First-principles data

At the r²SCAN+rVV10 shifted to the HSE06 gap level, Rb3Ce2YTe6 [C2/m] shows a refractive index in the long-wavelength limit of 2.24, a high-frequency relative permittivity of 5.01, a refractive index at a wavelength of 589 nm of 2.36, a Δn (long-wavelength limit) of 0.115, a refractive-index anisotropy at 589 nm of 0.152 and a threshold energy for direct absorption of 1 per micrometer of 3.58 eV.

At the r²SCAN level, pyrite FeS2 [Pa-3] shows an average Bader charge of Fe of 0.80 e and an average Bader charge of S of -0.40 e.

Measurements on PtS2 (P-3m1) find a thermal conductivity of 85.6 W/(m K) (film, 4 nm, in the basal plane, 295 K, optothermal Raman). According to r²SCAN+rVV10, 1T-PtS2 (absolute temperature 300 K) has a κ_L,a of 130 W/(m·K), a lattice thermal conductivity along the b axis of 130 W/(m·K) and a κ_lat (c axis) of 4.4 W/(m·K).

At the PBEsol+D3 level, BaCaCdSb2 [Cmc2_1, No. 36] shows a m_e* of 0.25 m_0.

According to r²SCAN, the (11-20) surface of Cu2Al [P-3m1] (8.2 Å film) has a surface energy of 1.5 J/m2.

According to HSE06+D3(BJ), Hf2TiS4Se2 [P-3m1] (remark: doubtful) has a theoretical electronic band gap of 0.4 eV.

At the r²SCAN+rVV10 level, Cs2Li2PaS4 [C2/m, No. 12] shows an abs(C_Q) for Li of 0.057 MHz and a highest Li NQR frequency of 0.033 MHz.

According to r²SCAN+rVV10, Ba3SrCa2Te6 [C2/m, No. 12] (absolute temperature 300 K) has a phonon thermal conductivity (κ_ph) of 4.3 W/(m·K), a lattice thermal conductivity without isotope scattering of 4.4 W/(m·K), a lattice contribution to the thermal conductivity with 100 nm grains of 2.8 W/(m·K), a lattice thermal diffusivity (D_lat) of 4.1 mm²/s, a ρc_v of 1.06 MJ/(m³ K) and a heat-capacity-weighted anharmonic phonon linewidth as a percentage of frequency of 1.3.

According to r²SCAN+rVV10, Tl2BiPuSe4 [P2/m] has a nearest-neighbour Pu–Se distance of 2.93 Å, a nearest-neighbour Bi–Se distance of 2.96 Å and a nearest-neighbour Tl–Se distance of 3.26 Å.

At the r²SCAN+rVV10 level, Cs2KPa3S8 [Cm] shows a total spin moment (SOC included) of 1.74 μB per formula unit.

At the r²SCAN level, Hf4GeN3 [P6_3/mmc, No. 194] shows a magnetization M of 0.0 μ_B/atom.

According to r²SCAN+rVV10, AcSI [R-3m, No. 166] (absolute temperature 600 K) has a median free path ℓ of the phonons that carry heat of 15 nm, a κ-weighted median phonon speed of 1.4 km/s and a median heat-carrier lifetime of 9.9 ps.